Strontium's electron affinity is 0.052 eV. Helium has no positive electron affinity: its atomic anion is unbound. The measured electron affinity of lithium is 0.62 eV. What is the electron affinity of magnesium? It is zero or negative, since the atom doesn't bind an extra electron. The element vanadium has an electron affinity of 0.53 eV. The electron affinity of cadmium is not positive, as its atom forms no stable anion.